Comparing methods with experiment: electron-phonon coupling

LiBi (P4/mmm). Calculations give 0.57 with linear response in PBEsol. In the lab it is 0.66 (by McMillan's formula, inverted McMillan formula).

rock-salt InTe. Calculations give 0.632 with PBEsol, 0.81 with Eliashberg theory (on r2SCAN's linear response, with PBEsol's spin-orbit correction) and 0.8 with r²SCAN. Experiment gives 0.63 (cubic rocksalt, by McMillan's formula, specific heat with McMillan formula) and 0.78 (polycrystal, by McMillan's formula, McMillan equation from Tc and calorimetric Debye temperature).

C15 KBi2. Calculations give 0.85 with linear response in PBEsol. Measurements give 0.774 (by McMillan's formula, inverted McMillan formula from Tc and the Debye temperature).

LaPtGe (I41md). Calculations give 0.95 with r²SCAN, 0.931 with PBEsol and 0.86 with PBEsol with spin–orbit coupling. In the lab it is 0.67 (tetragonal LaPtSi-type, ordered ternary variant of alpha-ThSi2, by McMillan's formula, specific heat and Tc).

D019 MgCd3 (P63/mmc). Calculations give 0.36 with linear response in r2SCAN and 0.36 with linear response in PBEsol. Experiment gives 0.33 (ordered hcp, approximate, from point-contact EPI function, point-contact spectroscopy).

rock-salt NbC (Fm-3m). Calculations give 0.79 with linear response in PBEsol, 0.803 with PBEsol and 1 with r²SCAN. In the lab it is 0.72.

LaPd2Ge2 (I4/mmm). Calculations give 0.67 with r²SCAN. Experiment gives 0.45 (polycrystal, by McMillan's formula, McMillan formula from Tc and calorimetric Debye temperature).

TiIrGe (Pnma). Calculations give 0.8 with linear response in PBEsol. Measurements give 0.48 (polycrystal, by McMillan's formula, McMillan formula from Tc and Debye temperature).

NaCl-type LaO. Calculations give 0.56 with linear response in PBEsol, 1.12 with linear response in r2SCAN and 0.565 with PBEsol. Experiment gives 0.68 (polycrystal, by McMillan's formula, McMillan equation).

hcp Y. Calculations give 0.713 with r²SCAN and 0.669 with PBEsol. Experiment gives 0.3 (α).

CaBi2 (Cmcm). Calculations give 0.54 with PBEsol with spin–orbit coupling. Measurements give 0.59 (orthorhombic ZrSi2 type, single crystal, by McMillan's formula, specific heat with McMillan formula).

YRu3B2 (P6/mmm). Calculations give 0.66 with r²SCAN and 0.66 with linear response in r2SCAN. Experiment gives 0.35 (polycrystal, by McMillan's formula, inverted McMillan formula) and 0.43 (polycrystal, by McMillan's formula, inverted McMillan formula).